## chalcopyrite beryllium silicon nitride (I-42d)
r2SCAN+rVV10 results
volume per atom: 8.3 A^3/atom
observed: BeSiN2 (Pna21): volume 8.36 Å³/atom (diffraction)

## KCuZrTe3 (Cmcm)
r2SCAN+rVV10 results
volume per atom: 28.9 A^3/atom

## V2Cr2Si3B2 (Cmmm)
PBE results
volume per atom: 10.8 A^3/atom

## BaCaP2Se6 (P21)
r2SCAN+rVV10 results
volume per atom: 26.8 A^3/atom

## RbSnSb (Imm2)
HSEsol results
volume per atom: 35.4 A^3/atom

## rock-salt BaTe (Fm-3m)
r²SCAN results
volume per atom: 44.0 A^3/atom
observed: volume 42.62 Å³/atom (diffraction)

## Au3Cd (I4/mmm)
PBE results
volume per atom: 18.5 A^3/atom
observed: Au3Cd (P4/mmm): volume 17.46 Å³/atom (diffraction)

## LuHfTaO6 (Pca21)
r²SCAN results
volume per atom: 11.8 A^3/atom

## LuCuSi (P63mc)
r²SCAN results
volume per atom: 17.1 A^3/atom
observed: LuCuSi (P63/mmc): volume 17.33 Å³/atom (diffraction)

## LiLa2HO3 (Immm)
r²SCAN results
volume per atom: 12.4 A^3/atom

## Chevrel-phase HgMo6S8
r²SCAN results
volume per atom: 18.7 A^3/atom

## O'3-NaNiO2 (C2/m)
r2SCAN+rVV10 results
volume per atom: 9.7 A^3/atom
observed: volume 9.98 Å³/atom (diffraction)